DFT results

DFT (PBEsol) gives Ba2SrCa7Cd2 (No. 107) an electronic density of states near the Fermi level (within about 0.4 eV) of 1.167 states/eV per atom, an isotropic shear modulus μ (Hill approximation) of 9.76 GPa, a modulus of elasticity (Hill average) of 24.78 GPa, a single-crystal elastic constant C11 of 29.22 GPa, a single-crystal elastic constant C12 of 11.47 GPa and a single-crystal elastic constant C13 of 14.54 GPa.

HSE06 + SOC gives Sr5P4 (No. 64) an intrinsic S at T = 900 K (DOS scattering model) of 586 uV/K.

DFT (r2SCAN) gives CaNiRuB2 (No. 15) a ΔEf of -0.4 eV atom⁻¹.

r2SCAN+U+rVV10 predicts that NiAl2Cl8 (No. 15) has an electric field gradient Vzz at Ni of -1.17 ×10²¹ V/m², a Ni quadrupolar asymmetry parameter ηQ of 0.08, a magnitude of the Ni quadrupole coupling constant of 4.60 MHz, a highest-frequency Ni NQR line of 2.30 MHz, an electric field gradient Vzz at Al of -1.75 ×10²¹ V/m² and an Al quadrupolar asymmetry parameter ηQ of 0.60.

DFT (r2SCAN) predicts that La2PtCuGe2 (P-6m2) has a V/N of 23 Å³/atom.

r2SCAN+rVV10 with HSE06 band edges predicts that the H interstitial in PdSe2 (No. 14) (in the growth environment that most promotes this defect) (remark: further charges may be stable) has a midgap formation energy of 1.45 eV.

DFT (r2SCAN) gives AgPSe (No. 62) a lightness in the CIE L*a*b* color space of 65, a color coordinate a* of 0.00, a CIELAB b* of -3 and a chroma C* of 3.

PET-MAD-S 1.6 (machine-learned potential) gives Cu2HgGeTe2SSe (Cm) (+2.4% uniaxial strain along [001]) a lowest zone-center optical phonon frequency (negative if imaginary) of 29.07 cm⁻¹.

r2SCAN + SOC predicts that Mn2CoZnN (No. 123) has an orbital magnetic moment of cobalt with spins along c of 0.074 Bohr magnetons, an orbital magnetic moment of zinc with spins along c of -0.002 Bohr magnetons and an orbital magnetic moment of nitrogen with spins along c of -0.003 Bohr magnetons.

r2SCAN+rVV10 gives Sr2Pd3PtBi4 (No. 115) a N(EF) with SOC of 0.46 per eV per atom.

r2SCAN+rVV10 shifted to the HSE06 gap gives WOF4 (No. 79) a long-wavelength refractive index of 1.74, an ion-clamped dielectric constant of 3.01, a refractive index n (λ = 589 nm) of 1.76, a zero-frequency electronic birefringence Δn(0) of 0.139, a Δn(589 nm) of 0.150 and an Abbe's number of 42.

r2SCAN with hybrid band edges gives amorphous Mg0.7Si0.3O1.3/GaN (remark: a learned potential made the glass) a ΔEv (hole barrier) of 1.562 eV.

r2SCAN+rVV10 predicts that Y2SnSe4 (Fd-3m) has a G-modulus of 5.5 GPa, a Young's modulus of elasticity of 16.0 GPa, a Poisson's coefficient ν of 0.45, a calculated density of 4.74 g/cm^3, a modulus of hydrostatic compression of 50.7 GPa and a universal anisotropy index (5G_V/GR + KV/KR − 6) of 0.01.

r2SCAN+rVV10 gives RhNbF8 (No. 166) a net magnetization of 0.0 μB/atom.

HISS+SOC predicts that Ra3CaO4 (No. 65) has an electron band mass of 0.49 mₑ.

vdW-DF2 gives Cs2PbH4 (No. 139) a lowest zone-center optical phonon frequency (negative if imaginary) of -826.0 cm⁻¹.

hybrid DFT (HSE06) predicts that interstitial O in CaGaO(BO3) (Ccc2) (remark: further charges may be stable) has a (+/0) donor level above the valence band of 1.64 eV, a (+/0) donor level below the conduction band of 4.21 eV, a (0/2-) transition level above the valence band of 3.26 eV and a (0/2-) transition level below the conduction band of 2.60 eV.

DFT (r2SCAN) gives Nb6VCr (No. 139) a g(EF) of 1.12 per eV per atom.

DFT (r2SCAN) predicts that non-crystalline Fe0.85Co0.05P0.1 (remark: a learned potential made the glass; some cells are partly ordered) has a specific heat capacity in the harmonic approximation at 500 K of 0.452 J/(g K) and a specific heat capacity in the harmonic approximation at 600 K of 0.457 J/(g K).

r2SCAN+rVV10 shifted to the HSE06 gap gives BaSrSiS4 (P21/m) a n (E ∥ b, λ = 589 nm) of 2.20, a refractive index at 589 nm nearly parallel to a* of 2.21 and a RI at 589 nm (9° from the c axis) of 2.25.

DFT (r2SCAN) predicts that BaBe2Si2O7 (Pmn21) (at 600 K) has a lattice thermal conductivity κL of an individual 100 nm crystallite along the a axis of 2.6 W/(m K), a lattice contribution to the thermal conductivity along b within one grain of size 100 nm of 2.8 W/(m K) and a c-axis κph within one 100 nm crystallite of 2.9 W/(m K).

DFT (r2SCAN) predicts that YHfRuIr (No. 139) has an electronic density of states near the Fermi level (within about 0.4 eV) of 0.356 states/eV per atom, a highest Γ-point phonon frequency of the simulation cell of 221.1 cm⁻¹ and an excess enthalpy over a mechanical mixture of P4/mmm YHfIr2 and P4/mmm YHfRu2 of -41.32 meV per atom.

r2SCAN+U predicts that Mg2Cr2O7 (No. 2) has a stiffness coefficient c45 of -4.5 GPa, a stiffness coefficient c46 of -5.8 GPa and a stiffness coefficient c56 of 6.8 GPa.

DFT (r2SCAN) predicts that D022 TiAl3 (No. 139) has a dω/dP of the highest-frequency phonon of 4.5 cm-1/GPa, a γi of the highest-frequency mode of 1.43, a minimum mode Grüneisen parameter γ_min (ω ≥ 50 cm-1) of 1.43 and an elastic bulk modulus of 115 GPa. Measurements on it find a bulk modulus of 97 GPa (ultrasonic pulse echo).